Simulation summary

* MoNi2 [Fd-3m]: LDA volume 11.5 Å³/atom
* Ag4Co3IrTe8 [No. 166], biaxial ε∥ = -3%, (0001) plane: HSE06 volume 24.6 Å³/atom
* NaNdFeWO6 [P21]: r2SCAN+U volume 12.1 Å³/atom
* Ba2Lu2O5 [No. 123], at p = 4 GPa: r2SCAN-L volume 16.6 Å³/atom
* AgAu4Sn [No. 216]: r2SCAN volume 19.8 Å³/atom
* Fr2AgCl4 [No. 123]: r2SCAN+rVV10 volume 39.3 Å³/atom
* HfVPt2Se8 [No. 10], antiferromagnetic order between adjacent (001) planes: rVV10 volume 23.0 Å³/atom
* CoxCr1−xSi (x = 0.5) [No. 198], random alloy: r2SCAN volume 11.4 Å³/atom
* CoGaSn2Te [No. 123]: r2SCAN volume 23.0 Å³/atom
* fluorite CdF2 [Fm-3m]: r2SCAN volume 13.0 Å³/atom [observed: volume 13.03 Å³/atom (diffraction)]
* CaNiH3BP2O10 [No. 15]: r2SCAN+U volume 9.8 Å³/atom [observed: volume 9.76 Å³/atom (295 K, diffraction)]
* α-PbO2-type GeO2: PBEsol volume 9.2 Å³/atom [observed: GeO2 (P42/mnm): volume 9.22 Å³/atom (diffraction)]
* Ni7Ge2Si [No. 139]: r2SCAN volume 12.0 Å³/atom
* Ba2Ag4CuGe3 [No. 115]: SCAN volume 22.2 Å³/atom
* Pm2GeI2 [No. 164]: r2SCAN+rVV10 volume 34.7 Å³/atom
* Cu3O4 [No. 2]: r2SCAN volume 11.4 Å³/atom
* PbTe [No. 194]: r2SCAN+rVV10 volume 34.5 Å³/atom [observed: PbTe (Fm-3m): volume 29.18 Å³/atom (diffraction)]
* NiPtAl2 [No. 123]: rSCAN volume 13.2 Å³/atom
* LiSnN [No. 12]: r2SCAN+rVV10 volume 14.6 Å³/atom
* Ag2HgSnS4 [No. 121]: r2SCAN+rVV10 volume 24.3 Å³/atom
* MnRh4CuGa2 [No. 123]: r2SCAN volume 13.3 Å³/atom
* MgNiCrO(PO4)2 [No. 62]: r2SCAN+U volume 11.2 Å³/atom
* ZrPt2Cu [No. 139]: HISS volume 15.5 Å³/atom
* Co3Si [No. 225]: PBEsol volume 10.5 Å³/atom